First-principles data

GGA-PBEsol predicts that Lu₂PdCu [Pmc2₁] has a S-wave velocity of the polycrystalline material of 1.748 km s⁻¹ and an elastic Debye temperature θD of 215.9 K. r²SCAN predicts that Rh₂AgSn [Fm-3m] has a shortest Rh–Ag bond length of 2.74 Å and a shortest Rh–Sn bond length of 2.74 Å. r2SCAN+rVV10 gives a-HfO₂–TiO₂ (93 mol% HfO₂, 7 mol% TiO₂) (remark: a learned potential made the glass) a harmonic heat capacity at 500 K of 0.331 J/g·K and a harmonic heat capacity at 600 K of 0.342 J/g·K. mBEEF gives an Y₃PdCu₂(110) slab [P4/mmm] (4.9 Å thick) a density of states within about 0.2 eV of the Fermi energy of 0.890 states/eV per atom. r²SCAN predicts that Sr₂InRhO₅ [Cmc2₁] has a mh* (∥ a) of 2.4 m_0 and a c-axis hole effective mass of 15 m_0. r2SCAN+U predicts that vanadium oxydifluoride [P1] has a K/G of 0.66, a longitudinal sound velocity of 5.09 km s⁻¹, a transverse acoustic velocity of 3.60 km s⁻¹, an average sound velocity of 3.90 km s⁻¹, a TD of 502 K and a κph,min of 1.3 W/(m·K). r²SCAN predicts that Ge₃Si₄C₃ [R3m] (at 3 gigapascals) has a mean atomic volume of 15 Å³/atom. r²SCAN gives Ca₂Pd₄Ge₃ [Cmce] a CIELAB lightness L* of 80, a CIELAB a* of 2, a CIELAB b* (+ yellow, − blue) of 12 and a chroma C* of 13. GGA-PBEsol gives MnHfTi₄N₅ [P4/nmm] an elastic shear modulus of 187 GPa and a Young's modulus E of 462 GPa. r²SCAN gives A15 V₃As [Pm-3n] an unscreened Drude plasma energy of 2.40 eV, a solar absorptance of an opaque sample of 37 %, a visible light transmission (VLT) through a 10 nm film of 12 % and a ⟨ε2^inter⟩ (800–2500 nm) of 49. r²SCAN predicts that MnNiPt₆ [I4/mmm] has a density ρ of 18.23 g/cm³, an average nearest-neighbor distance of 2.683 Å, a length of lattice vector a of 3.875 Å, a lattice constant c of 15.58 Å and a mean Mn-site bond distance (CN = 12) of 2.689 Å. r²SCAN predicts that LiThPt₂Ga₂ [P-3m1] has a reflectance at a wavelength of 450 nm of 42 %, a reflectance at a wavelength of 550 nm of 52 %, a reflectance at a wavelength of 633 nm of 59 % and a reflectance at a wavelength of 650 nm of 62 %. r2SCAN+rVV10 gives La₄AgTe₃ [P2/c] a number of 5s electrons per tellurium atom in filled states of 1.6, a DOS-weighted average of E − EF over occupied Te 5s states of -12.04 eV, a number of 5p electrons per tellurium atom in filled states of 4.3 and a DOS-weighted average of E − EF over occupied Te 5p states of -3.80 eV. r2SCAN+rVV10 with HSE06 band edges predicts that Sb on the Se site in Ga₂TeSe₄ [I4/m] (in the growth environment that most promotes this defect) has a defect formation energy at mid-gap of 1.72 eV. r2SCAN+U predicts that Rb₂AlNp₃O₁₂ [C2/m] has a mean atomic volume of 17 Å³/atom. r²SCAN predicts that UZr3N4 [P2/c] has a density of states at the Fermi level with spin-orbit coupling of 0.54 per eV per atom. Experiment gives BN (hBN, P63/mmc) at ambient pressure an exciton binding energy of 149 meV (single crystal, optical absorption and cathodoluminescence). Experiment gives BN (hexagonal (graphite-like), P63/mmc) at ambient pressure a refractive index of 1.8 (300 K, infrared). HSE06+BSE predicts that h-boron nitride [P6₃/mmc] (at 6 gigapascals) has a binding energy of the lowest Q = 0 exciton of 0.581 eV, an energy of the lowest optically active exciton of 5.337 eV and a RI at 589 nm (incl. excitons) of 2.251. r2SCAN+rVV10 predicts that La₆ZnBi₂ [P-62m] has an elastic shear modulus of 22.3 GPa, a Young's modulus E of 57.3 GPa, a Poisson coefficient of 0.29, a density ρ of 7.24 g/cm³, a bulk modulus (K) of 44.8 GPa and an A^U of 0.25. Meep, on r2SCAN with the gap of HSE06 predicts that Ag₆PbSnGe₆Si₂P₁₂ [Cm] (gap: HSE06, wavelength: 365, period: 100, width: 30, height: 120) has an extinction ratio of the wire grid at 365 nm of 45.7 dB and a transmission of the wire grid at 365 nm of 65 %. r²SCAN gives Ir₁₀Au₂₂Be₁₅ [P2/m] a magnetic moment per atom of 0.0 μB per atom. r²SCAN gives the XPS O 1s signal of theta-aluminum oxide (reference: IrO2, in space group 136) a binding energy relative to the valence band maximum of 529.19 eV, a shift in binding energy of -0.81 eV, a core-level binding energy shift due to initial-state effects of -3.65 eV and a relaxation contribution to the binding energy shift of 2.85 eV. In the lab, YTiO3 (GdFeO3-type perovskite, Pnma) shows a bulk modulus of 163 GPa (isothermal, from high-pressure compression). r2SCAN+U predicts that YTiO3 [Pca21] has a compression modulus of 119 GPa. HSE gives the XPS C 1s signal of silicon dicarbodiimide [Pn-3m] a binding energy relative to the valence band maximum of 285.57 eV. HSE06 + spin-orbit coupling gives the GaAs/AlGaAs (Al fraction 0.125) heterojunction, coherently strained to (001)-oriented Al₀.₆₈₇₅Ga₀.₃₁₂₅As a conduction-band offset (Al₀.₁₂₅Ga₀.₈₇₅As minus GaAs) of 0.061 eV, a valence-band offset (GaAs minus Al₀.₁₂₅Ga₀.₈₇₅As) of 0.077 eV, a calculated Eg(GaAs) of 1.281 eV and a calculated Eg(Al₀.₁₂₅Ga₀.₈₇₅As) of 1.419 eV. r²SCAN predicts that PtAuZn₄ [C2/m] has a Drude plasma frequency of 7.50 eV, an RMS Fermi velocity of 11.1 ×10⁵ m/s, a resistivity–mean free path product (ρλ) of 10.4 ×10⁻¹⁶ Ω m², a lowest Drude plasma frequency of 6.19 eV, a maximum plasma energy ħω_p of 8.12 eV and a resistivity × MFP along the best axis of 9.09 ×10⁻¹⁶ Ω m². r²SCAN gives Sc₂Rh₅B₂P [P4/mbm] a mean Sc Bader volume of 9.6 Å^3, a mean Rh Bader volume of 15.9 Å^3, a mean B Bader volume of 7.8 Å^3 and a mean P Bader volume of 14.5 Å^3. r²SCAN predicts that Pr₇Co₆Al₇ [P4/mbm] has a largest local spin moment inside an atomic sphere, neglecting 4f moments of 1.28 Bohr magnetons and an energy difference E_non-AM − EAM between the most stable non-altermagnetic and altermagnetic orders of -15 meV per magnetic atom. As measured, MoP2O7 (Pa-3) has a volume of 12.53 Å³/atom (diffraction). r2SCAN+U predicts that MoP₂O₇ [C2] has a mean atomic volume of 12 Å³/atom. r²SCAN gives Y2Pt2Ga [C2/c] an elastic tensor component C44 of 36.6 GPa, an elastic tensor component C55 of 41.6 GPa, an elastic tensor component C66 of 52.2 GPa, an elastic tensor component C15 of -14.2 GPa, an elastic tensor component C25 of 10.3 GPa and an elastic tensor component C35 of -9.9 GPa. HSE06 + spin-orbit coupling gives n-type conduction in SrGaAlS₄ [P4/nbm] a thermopower S with 1e+18 carriers/cm³ at 900 K of -530 μV K⁻¹, a thermopower S with 1e+19 carriers/cm³ at 900 K of -334 μV K⁻¹ and a thermopower S with 1e+20 carriers/cm³ at 900 K of -159 μV K⁻¹. HSE gives a pair made of Mg on the Sc site and a Sc vacancy defect in cubic scandia (remark: Mg_Sc–v_Sc(+2) can rearrange into a lower defect; the host may rearrange around Mg_Sc–v_Sc(+2); the host may rearrange around Mg_Sc(+1); the host may rearrange around v_Sc(+2); a lower state of v_Sc(+2) may be missing) a binding energy of the complex for Fermi level at the host's own trapped hole's level (> 0 is attractive) of 0.33 eV. In the lab, NaMnF3 (Pnma) shows a volume of 12.76 Å³/atom (diffraction). r2SCAN+U gives sodium manganese trifluoride [Pnma] a mean atomic volume of 13 Å³/atom.